First-principles data

Ga1 Se2 (space group P-1) by r²SCAN+D4 → average volume per atom 25.9 Å3/atom
NiAu2CuSn2 (space group Immm) by DFT-PBEsol → min. optical phonon freq. at Γ (imag. as negative) 53.73 cm^-1
manganese phosphorus trisulfide (space group C2/m), v(P)⁰, P-rich by r²SCAN+rVV10 → formation energy before relaxation 6.08 eV, change in net magnetic moment 3 μB
Al1 O6 Y3 (space group Cmc21), Cl(O), site 4a at 0 0.45 0.71 by r²SCAN with HSE06 band edges → number of singly occupied orbitals in the +1 charge state 0.00, number of singly occupied orbitals in the 0 charge state 1, number of singly occupied orbitals in the -1 charge state 0.00
Co3 F14 Na5 (space group P21/c) by r²SCAN+U → minimum Co–F interatomic distance 1.84 Å, minimum Na–F interatomic distance 2.23 Å
Ba1 F5 Ga1 (space group P212121), (100)-oriented surface by DFT-r2SCAN (remark: perhaps lowered by a distortion) → E_surf 0.51 J m⁻²
Al1 Zr3 (space group Pm-3m) by DFT-PBEsol → isotropic modulus of rigidity 58.8 GPa, isotropic modulus of elasticity E 149 GPa, Poisson's ratio (polycrystalline average) 0.268, stiffness matrix element C11 157 GPa, stiffness matrix element C12 81.8 GPa, stiffness matrix element C13 81.8 GPa [experiment: Young's modulus 135 GPa (L1_2)]
ordered Mg2SI1.5Br0.5 (space group Cm) by HSE06+D3(BJ) → calculated bandgap energy 3.32 eV
ruthenium diboride (space group C2/m) by DFT-r2SCAN → mass density 7.58 g/cc, energy relative to competing phases 32 meV per atom, cohesive energy 6.48 eV per atom, density of states at the Fermi level 0.27 per eV per atom [experiment: RuB2 (Pmmn): density 7.567 g/cm³ (X-ray)]
C36H36N2O3Zn (space group C2) by r²SCAN+rVV10 → ΔE(VB1–VB2) 0.08 eV
vulcanite copper monotelluride (space group Pmmn) by r²SCAN+rVV10 → C44 17.8 GPa, C55 11.1 GPa, C66 23.1 GPa
Rb3BiSc2Se6 (space group C2/m) by r²SCAN+rVV10 → distance to the convex hull 5 meV per atom, cohesive energy 4.02 eV per atom, mass density 4.97 g/cc, heat of formation with spin-orbit effects included -1.519 eV per atom
YbPdPb (space group P-62m), (11-21) surface, ending in half a plane of Pd over Pb and, on the other side, ending in half a plane of Pd over 2 Pd by DFT-r2SCAN → γ_avg 0.88 J m⁻², half the trace of the mean surface stress tensor (tensile positive) 1.0 N/m
CuInSeS (space group I212121) by DFT-r2SCAN → Se rms displacement from equilibrium along a, ⟨u_a²⟩^(1/2), at 298 K 0.104 Å, rms displacement of Se along the b axis at 298 K 0.099 Å, rms displacement of Se along c at 298 K 0.102 Å, S rms displacement from equilibrium along a, ⟨u_a²⟩^(1/2), at 298 K 0.100 Å, rms displacement of S along the b axis at 298 K 0.102 Å, rms displacement of S along c at 298 K 0.103 Å
perovskite manganese titanate by r²SCAN+U → average volume per atom 10.3 Å3/atom [experiment: MnTiO3 (R-3): volume 10.89 Å³/atom (diffraction)]
I4/mmm MoSi2(001) on Fm-3m MgO(100) by r²SCAN+rVV10 with HSE06 band edges (remark: this method failed a lab check: a barrier's change between two metals on one substrate) → Schottky barrier height for electrons 3.45 eV, Schottky barrier height for holes 3.24 eV
Co4 Fe1 (space group R-3m), on the lattice of IrCo4 by DFT-PBEsol (remark: without LO-TO splitting) → highest Γ-point phonon frequency 274 cm^-1
K3SnGe2Br9 (space group P-3m1), 119Sn Mössbauer spectrum by r²SCAN+rVV10 → Sn isomer shift δ (vs. CaSnO3 or SnO2) 3.94 mm/s, ΔE_Q(Sn) 0.11 mm/s, V_zz at the Sn nucleus -1.30 ×10²¹ V/m², (V_xx − V_yy)/V_zz at the Sn site 0.00
PtSn5 (space group I4/mcm) by DFT-r2SCAN → plasma frequency 4.69 eV, root mean square (RMS) electron velocity on the Fermi surface 6.39 ×10⁵ m/s, ρ_0λ product 15.6 ×10⁻¹⁶ Ω m², ω_p,min 4.46 eV, maximum plasma energy ħω_p 5.10 eV, ρ_0λ along the best axis 13.2 ×10⁻¹⁶ Ω m²
B6 Mg2 Nb1 (space group P6/mmm) by DFT-r2SCAN → product of resistivity and electron mean free path along the least favourable axis 71.4 ×10⁻¹⁶ Ω m²
Al1 Ba2 Si3 (space group Imm2) by PET-OMat-S (machine-learned potential) → min. optical phonon freq. at Γ (imag. as negative) 91.57 cm^-1
ordered AlP0.25As0.75 (space group P-4m2) by PBEsol+D3(BJ) → min. optical phonon freq. at Γ (imag. as negative) 79.14 cm^-1
K2 Np1 Se3 (space group C2/m) by r²SCAN+rVV10 → average volume per atom 30.4 Å3/atom
MoSSe monolayer (Se side down) on a NbS2 electrode by r²SCAN+rVV10 → work of separation without relaxation 0.342 J m⁻², vertical distance between the monolayer and the surface 3.29 Å, WF of the contact 6.29 eV, change in E_vac after adding the 2D layer -0.136 eV
σ-Ta2Al (space group P42/mnm), (110) surface, ending in TaAl (out of TaAl2) over Ta2Al2 and, on the other side, ending in Al (out of TaAl2) over Ta6Al2 by DFT-r2SCAN → γ_avg 2.51 J m⁻², half the trace of the mean surface stress tensor (tensile positive) 1.9 N/m
NiPdAu (space group P4/nmm) by DFT-r2SCAN → net spin moment 0.33 μB per atom
Au3 Co1 Sc4 (space group P4/mmm) by DFT-r2SCAN → DOS at E_F with SOC 0.51 per eV per atom
P1 Te1 Y1 (space group Pnma) by DFT-r2SCAN → ΔH_f -1.30 eV per atom
Gd1 K2 Nb2 O8 Rb1 (space group P-3m1) by DFT-r2SCAN → effective mass of conduction electrons within the a–b plane 0.90 m₀, electron effective mass along c 2.1 m₀
Cs2 Na1 Se4 V1 (space group P21/m) by r²SCAN+rVV10 → average Bader volume per Cs atom 39.3 Å^3, average Bader volume per Na atom 9.8 Å^3, average Bader volume per V atom 10.8 Å^3, average Bader volume per Se atom 42.1 Å^3
Ag1 Au1 Ge2 La1 (space group I-4m2) by DFT-r2SCAN → C11 154 GPa, C12 50.7 GPa, C13 74.4 GPa, C33 145 GPa, C44 55.5 GPa, C66 34.7 GPa
Al3 C3 Hf1 (space group P63/mmc) by DFT-r2SCAN → net spin moment 0.00 μB per atom